DFT results

ZrNiSi2(001) surface (Cmcm), 3.8 Å film
functional: PBEsol
average DOS within approximately ±0.2 eV of the Fermi level: 0.654 states/eV per atom

Zr2Co2Al(100) surface (P4/mbm), 3.4 Å film
functional: r2SCAN
E_vac − E_F: 3.19 eV

SeTe2 (P1), +1% biaxial strain in the (001) plane
functional: rVV10
remark: without LO-TO splitting
highest-frequency Γ mode without LO–TO splitting: 156 cm^-1

OsTe2 (osmium ditelluride) (Pa-3)
functional: r2SCAN
mass per unit volume: 11.07 g/cm3
energy relative to competing phases: 15 meV per atom
crystal binding energy relative to isolated atoms: 4.35 eV atom⁻¹
D(E_F): 0.02 per eV per atom

BaAu2SiSe4 (I222), at 600 K
functional: r2SCAN+rVV10
frequency below which phonons contribute 50% of κ_L in 100 nm grains: 28 cm^-1
frequency below which phonons contribute 90% of κ_L in 100 nm grains: 74 cm^-1

1L-MgCl2/1L-CdPSe3
functional: r2SCAN+rVV10 with HSE06 band edges
CBM of the top layer relative to the bottom layer: 2.07 eV

Ba2SrZr2SnO9 (P-3m1)
functional: SevenNet-0 (machine-learned potential)
E_f: -2.93 eV atom⁻¹

Zr4SnSiC2 (P-6m2)
functional: r2SCAN
minimum Zr–C interatomic distance: 2.30 angstrom
minimum Zr–Si interatomic distance: 2.84 angstrom
minimum Zr–Sn interatomic distance: 3.10 angstrom

CaBi2FeO6 (R3)
functional: r2SCAN+U
absolute local spin moment on Fe including SOC: 3.94 μ_B

SrGa2Ge2O8 (P21/c), O vacancy, site 4e at 0.02 0.08 0.31
functional: HSE06
remark: further charges may be stable
(0/2+) transition level above the valence band: 2.37 eV
(0/2+) transition level below the conduction band: 2.78 eV

Mn3Co (P4/mmm)
functional: r2SCAN
N_3d(E_F) of Mn in states/(eV·Mn atom): 0.61
N_3d(E_F) of Co in states/(eV·Co atom): 0.22

MgPdF6 (P-31c), holes in the valence band
functional: HSE06 with spin–orbit coupling
remark: The holes are so heavy that they may hop rather than move in bands, which the calculation assumes
maximum S²σ/τ at 300 K: 19 ×10¹⁰ W/(m K² s)
maximum S²σ/τ at 600 K: 22 ×10¹⁰ W/(m K² s)
maximum S²σ/τ at 900 K: 20 ×10¹⁰ W/(m K² s)

Cd2BeO3 (Cmc21), indium substitutional on cadmium, in the growth that favours it most
functional: r2SCAN with HSE06 band edges
remark: further charges may be stable
charge-state +1 formation energy (E_F at the VB maximum): -2.19 eV
charge-state 0 formation energy (E_F at the VB maximum): -0.07 eV

Ge (100) covered by BaO (100), lattice match 3
functional: r2SCAN+rVV10
interface separation energy: 0.727 J/m2
closest atomic contact across the interface: 1.82 angstrom
interfacial dipole energy: -2.09 eV

VSbO4 (vanadium antimonate) (Pnna)
functional: r2SCAN shifted to the HSE06 gap
computed offset of the absorption onset above the band gap: 0.21 eV
energy at which direct absorption first reaches 10 per micrometre: 3.06 eV
linear absorption coefficient (direct transitions, 589 nm): 0.00 per μm
ideal solar cell efficiency η (thickness L = 0.5 μm, direct absorption): 9.9 %

BiTeI (P3m1)
functional: r2SCAN+rVV10
magnetic moment: 0.00 μB per atom

m-zirconia, pair made of a scandium substitutional on zirconium and a fluorine interstitial
functional: HSE06
remark: Sc_Zr–F_i can rearrange into a lower defect; shallow levels aren't counted
lower limit of the stable charge-state range: -2 e

V2Ti2CN (Pm)
functional: PBEsol
remark: doubtful: it relaxed to a cell whose proportions differ from the given one's by over 8%
resistivity ρ at 300 K: 55.2 micro-ohm cm

R-3m LaCuO2(01-12) on P63/mmc YCuO2(11-22), fit 2
functional: r2SCAN+rVV10
interface separation energy: 1.22 J/m2
closest atomic contact across the interface: 2.18 angstrom
interfacial dipole energy: -1.20 eV

Sc2Ru3Al (Cmmm)
functional: r2SCAN
bare intraband plasma frequency ħω_p: 5.58 eV
minimum Drude plasma frequency over polarization directions: 5.11 eV
lowest plasmon energy: 14.90 eV
quasi-static Q_LSPR (−ε_1/ε_2) at 633 nm: 0.03
solar absorptance of an opaque sample: 40 %
light transmittance τ_v of a 10 nm layer: 43 %

Cs3Y2ZrTe6 (C2/m)
functional: HSE06
computed E_g (direct): 0.64 eV

Sr3ScRhO6 (R-3c), holes in the valence band
functional: HSE06 with spin–orbit coupling
maximum S²σ/τ at 300 K: 8.6 ×10¹⁰ W/(m K² s)
maximum S²σ/τ at 600 K: 12 ×10¹⁰ W/(m K² s)
maximum S²σ/τ at 900 K: 13 ×10¹⁰ W/(m K² s)

SrCa6 (R-3)
functional: HSEsol
average DOS within approximately ±0.2 eV of the Fermi level: 1.115 states/eV per atom

NdSiBO5 (P31)
functional: HSE06
E_f: -3.10 eV atom⁻¹

CaGeSeO6 (P312), at 300 K
functional: r2SCAN
heat-carrier mean free path (median): 39 nm
median group velocity of heat-carrying phonons: 3.8 km/s
τ_median of heat-conducting phonons: 10 ps

C40 tantalum digermanide, at 15 GPa
functional: HSE06
volume: 14.8 Å³/atom
expt.: TaGe2 (P6222) at ambient pressure: volume 15.79 Å³/atom (diffraction)

PtTi (P213)
functional: r2SCAN
mass per unit volume: 12.51 g/cm3
mean nearest-neighbour distance: 2.630 angstrom
unit-cell parameter a: 5.053 angstrom
mean bond length between the Ti site and its 7 nearest neighbours: 2.701 angstrom

Th7Rh3 (P63mc)
functional: r2SCAN-L
E_f: -0.58 eV atom⁻¹
expt.: formation enthalpy -757.3 kJ/mol, or -0.7849 eV/atom (hexagonal, 298 K)

RaCr(PO4)2 (C2/m)
functional: r2SCAN+U
electric field gradient V_zz at Ra: -26.1 ×10²¹ V/m²
η of the EFG at Ra: 0.42
electric field gradient V_zz at Cr: -6.23 ×10²¹ V/m²
η of the EFG at Cr: 0.94
size of the Cr NMR quadrupolar coupling C_Q: 22.6 MHz
highest Cr NQR frequency: 12.9 MHz

ordered InAs0.5P0.5 (I-42d), holmium substitutional on indium, in the growth that favours it most
functional: r2SCAN+rVV10 with HSE06 band edges
charge-state 0 formation energy (E_F at the VB maximum): 1.69 eV

ordered Cs0.4Rb0.6F (C2/m)
functional: r2SCAN
E_f: -2.83 eV atom⁻¹

CaIn2SnN4(110) surface (Pmn21)
functional: the study of adsorption in HSE06+D4 (starting from r2SCAN+rVV10's structures)
O* adsorption energy ΔE_ads (hybrid DFT, HSE06+D4): 1.76 eV
S* adsorption energy ΔE_ads (hybrid DFT, HSE06+D4): -0.79 eV
E_ads(O) − E_ads(S) (HSE06+D4): 2.55 eV